DFT results

PET-MAD-S 1.6 (machine-learned potential) gives silver indium selenide (AgInSe2) [P42/m] (under uniaxial strain of +1% in the [100] direction) a V/N of 33.5 Å³ per atom. Experiment gives unstrained AgInSe2 (I-42d) a volume of 27.00 Å³/atom (diffraction).
PBEsol predicts that vanadium titanium tantalum carbide (V2TiTa2C5) [R3m] has a V/N of 9.9 Å³ per atom.